At the DFT-r2SCAN level, a (100)-oriented surface of ZrCrP (space group No. 62) (outermost layer Zr, subsurface Cr) shows an on-site magnetic moment μ of the outermost Cr atoms of 3.34 Bohr magnetons.
According to DFT-r2SCAN, In7Ga2Bi2 (space group No. 12) (remark: elastically unstable) has a stiffness matrix element C44 of -3.0 GPa, a stiffness matrix element C55 of 6.6 GPa, a stiffness matrix element C66 of 2.6 GPa, a stiffness matrix element C15 of 1.5 GPa, a stiffness matrix element C25 of 5.9 GPa and a stiffness matrix element C35 of 0.4 GPa.
According to DFT-r2SCAN, Cs2SeF6 (space group No. 164) has a mean net atomic charge of Cs from Bader analysis of 0.94 e, a mean net atomic charge of Se from Bader analysis of 2.31 e and a mean net atomic charge of F from Bader analysis of -0.70 e.
At the r²SCAN+rVV10 shifted to the HSE06 gap level, gold monosulfide (space group No. 12) shows a n∞ of 3.22, an ε∞ of 10.3, a refractive index n (λ = 589 nm) of 4.28, a long-wavelength refractive-index anisotropy of 0.986, a Δn at 589 nm of 2.230 and a photon energy at which the direct absorption coefficient reaches 1 μm⁻¹ of 1.93 eV.
At the DFT-PBEsol level, GaAlSTeSe (space group P1) shows a static relative permittivity of 10.8.
At the r²SCAN+rVV10 level, Fr5HF4 (space group No. 87) shows a formation energy of -2.31 eV/atom.
According to DFT-r2SCAN, NaY3SiS7 (space group No. 173) (at 300 kelvin) has a frequency at 50% cumulative lattice thermal conductivity of 47 cm^-1 and a frequency at 90% cumulative lattice thermal conductivity of 128 cm^-1.
At the DFT-r2SCAN level, Zr2Ru6B (space group No. 225) shows a bare Drude plasma energy of 5.02 eV, a lowest-energy plasmon of 12.03 eV, an αs (opaque sample) of 38 %, a visible light transmission (VLT) through a 10 nm film of 19 % and an interband ε2 averaged over 800–2500 nm of 54.
At the DFT-HSE06 level, a (110)-oriented surface of CsAlSe2 (space group No. 40) (11.0 Å thick layer) shows a surface energy of 0.40 J m-2.
According to DFT-r2SCAN, Cu2GaBSe4 (space group Ama2) has an electronic DOS in a window of about ±0.4 eV centered on the Fermi energy of 0.074 states/eV per atom.
At the DFT-HSE06 level, TaVN2 (space group No. 36) shows a formation energy of -1.29 eV/atom.
At the r²SCAN+rVV10 level, KLiSeCl6 (space group No. 149) shows an electron DOS effective mass of 4.9 m₀, a Nc at 300 K of 2.7e+20 cm⁻³, an energy separation between the two lowest conduction bands of 0.13 eV, a hole effective mass of 20 m₀, a density-of-states mass md* for holes of 25 m₀ and an effective density of states in the valence band at 300 K of 3.1e+21 cm⁻³.
At the DFT-HSE06 level, NaAuSe2 (space group No. 12) (remark: doubtful: it includes the strain energy of another functional's geometry) shows a formation energy of -0.54 eV/atom.
According to r²SCAN+rVV10, AuAsS (space group No. 29) has a stiffness matrix element C11 of 36.4 GPa, a stiffness matrix element C12 of 23.2 GPa, a stiffness matrix element C13 of 31.2 GPa, a stiffness matrix element C22 of 179 GPa, a stiffness matrix element C23 of 26.5 GPa and a stiffness matrix element C33 of 145 GPa.
According to r²SCAN and r²SCAN+rVV10, CuZn2GaTe4 (space group I-42m) has a refractive index n⊥ for polarisation normal to c of 3.077 and an index of refraction for c-polarized light of 3.047.
According to DFT-PBEsol, Zn2PN3 (space group Cmc21) (+2% biaxial strain in the (001) plane) has a V/N of 10.7 Å^3/atom.
According to r²SCAN+rVV10, the AlInP2(001) [zincblende (100)]/KMgF3(100) interface has a work of separation per unit area of 0.682 J m-2, a shortest distance across the interface of 2.25 Å and an interfacial dipole energy of -0.0665 eV.
According to r²SCAN+rVV10, NiAl(110) on NaF(001) (rock salt structure) (remark: this method failed a lab check: a work of adhesion's change between two substrates) has an interface separation energy of 0.42 J m-2, an effective work of adhesion min(W_sep, 2γ_metal) of 0.42 J m-2 and a wetting angle of 142 deg.
At the r²SCAN+D3(BJ) level, a freestanding sheet of 3R-tungsten disulfide (2 ML) (remark: doubtful) shows a conduction band minimum below the vacuum level of 3.99 eV.
According to DFT-r2SCAN, NiPd3 (space group No. 58) has a bulk elastic modulus of 179 GPa.
At the r²SCAN+rVV10 level, AgAuSe (space group No. 4) shows a zz component of the Ag electric-field-gradient tensor in its principal axis system of -9.89 ×10²¹ V/m², an Ag quadrupolar asymmetry parameter ηQ of 0.69 and a Se quadrupolar asymmetry parameter ηQ of 0.99.
At the r²SCAN+rVV10 level, C14H14Mn2NO8P (space group P-1) shows an energy above the hull (EAH) of 367 meV per atom, an energy of cohesion of 4.90 eV/atom and a crystallographic density Dx of 1.76 g/cc.
According to DFT-HSE06, L12-ordered AgCu3 (in the unit cell of PdCu3) has a min. optical phonon freq. at Γ (imag. as negative) of 137.2 cm^-1.
At the DFT-r2SCAN level, a (100)-oriented surface of Fe4Pt3Au (space group No. 123) shows a surface energy of 1.91 J m-2.
According to DFT-r2SCAN, Na2LaPuS4 (space group No. 10) has a calculated Eg of 0.76 eV.
According to r²SCAN+rVV10, elpasolite CLYC (space group No. 225) has a modulus of rigidity of 14.6 GPa, an E of 37.0 GPa, a Poisson's ratio σ of 0.27, a crystallographic density Dx of 3.40 g/cc, a B of 26.3 GPa and an AU of 0.12. As measured, it has a density of 3.31 g/cm³.
At the r²SCAN+U level, Sr3CrO5 (space group No. 140) shows a formation energy of -2.83 eV/atom.
At the DFT-r2SCAN level, KNaWO2F4 (space group No. 129) shows a basal-plane hole effective mass of 30 m₀ and a hole effective mass along [001] of 2.5 m₀.
At the DFT-r2SCAN level, Ti7Ga2 (space group No. 164) shows a formation energy of -0.26 eV/atom.
At the DFT-r2SCAN level, L12 Fe3Ge shows a min. optical phonon freq. at Γ (imag. as negative) of 194.6 cm^-1.
According to DFT-r2SCAN, Pd20Sb7 (space group No. 148) has a V/N of 16.6 Å^3/atom. When it is measured, the volume is 16.22 Å³/atom (diffraction).
According to DFT-r2SCAN, TiFe4Pd (space group No. 216) has a modulus of rigidity of 78.3 GPa, an E of 202 GPa, a Poisson's ratio σ of 0.29, a crystallographic density Dx of 7.95 g/cc, a B of 159 GPa and an AU of 0.12.